Simulation summary

We ran r2SCAN on Ti<sub>3</sub>NiSi<sub>8</sub> (P4/mmm, #123) and found that its computed band gap is 0.00 eV.
We ran HSE06@PBE on AlGa<sub>7</sub>PAs<sub>7</sub> (Cm, #8) and found that its computed band gap is 1.13 eV.
We ran HSE06@PBE on AlGaN<sub>2</sub> (P-4m2, #115) and found that its computed band gap is 4.08 eV.
We ran r²SCAN+rVV10 on HfSiS<sub>3</sub> (P2<sub>1</sub>/m, #11) and found that its computed band gap is 0.00 eV.
When α-BaZr(PO<sub>4</sub>)<sub>2</sub> (C2/m, #12) is calculated with HSE06, the computed band gap is 6.16 eV.
When Cs<sub>2</sub>Au<sub>2</sub>Sb (P-3m1, #164) is calculated with HSE06, the computed band gap is 1.93 eV.
We ran r2SCAN on Si3N4 (P2/m) and found that its computed band gap is 4.13 eV. Experimentally, Si3N4 (amorphous) has a band gap of 5.0 eV (298 K).
When K6PdTe2 (P-62m) is calculated with HSE06, the computed band gap is 1.68 eV.
When Cs2TeO3 (P321) is calculated with r²SCAN+rVV10, the computed band gap is 3.82 eV.
We ran r2SCAN on Cu<sub>3</sub>Pd<sub>2</sub>O<sub>5</sub> (P4<sub>2</sub>/m, #84) and found that its computed band gap is 0.40 eV.
We ran PBE on SiGe (P-6m2, #187) and found that its computed band gap is 0.32 eV. When Si0.5Ge0.5 (alloy, amorphous) is measured, the optical gap is 1.45 eV (film, hydrogenated a-Si,Ge:H, about 50 at.% Ge, glow discharge, Tauc plot).
We ran HSE06 on Rb<sub>2</sub>PtI<sub>4</sub> (P4/mmm, #123) and found that its computed band gap is 2.30 eV.
We ran HSE06@PBE on α-lithium antimonide and found that its computed band gap is 0.95 eV. Experimentally, it has a band gap of 1.0 eV (hexagonal, n-type photocathode).
We ran DD-r²SCANH with spin-orbit coupling on CsGe4(SeH)3Se7 (R3) and found that its computed band gap is 3.29 eV.
When Pb<sub>2</sub>DySbO<sub>6</sub> (R3, #146) is calculated with HSE06 (remark: 4f levels left out), the computed band gap is 4.09 eV.
We ran HSE06 on Ge2N2S (Cmc21) and found that its computed band gap is 3.75 eV.
We ran DD-r²SCANH with spin-orbit coupling on LiCuO<sub>2</sub> (C2/m, #12) and found that its computed band gap is 2.29 eV.
When SrS2 (I4/mcm) (start: r²SCAN) is calculated with GW (G0W0@r²SCAN), the computed band gap is 3.13 eV. In experiments on SrS2 (C2/c), the band gap is 2.47 eV (nanostructure, diffuse reflectance).
When rutile magnesium fluoride is calculated with WC, the computed band gap is 6.93 eV. In the lab, it shows an optical gap of 11.8 eV (single crystal, approximate one-photon absorption edge).
We ran r²SCAN+rVV10 on AlTeI (Pnnm, #58) and found that its computed band gap is 2.58 eV.
When TlAgHgTe<sub>2</sub> (Cmc2<sub>1</sub>, #36) is calculated with G0W0 with spin-orbit coupling, the computed band gap is 1.33 eV.
We ran r2SCAN on Fe<sub>8</sub>Al<sub>3</sub>B<sub>6</sub> (Cmmm, #65) and found that its computed band gap is 0.00 eV.
We ran r2SCAN on NiIrBe<sub>3</sub> (I4mm, #107) and found that its computed band gap is 0.00 eV.
When β-sodium azide (relaxed from R-3m) is calculated with HSEsol, the computed band gap is 5.27 eV.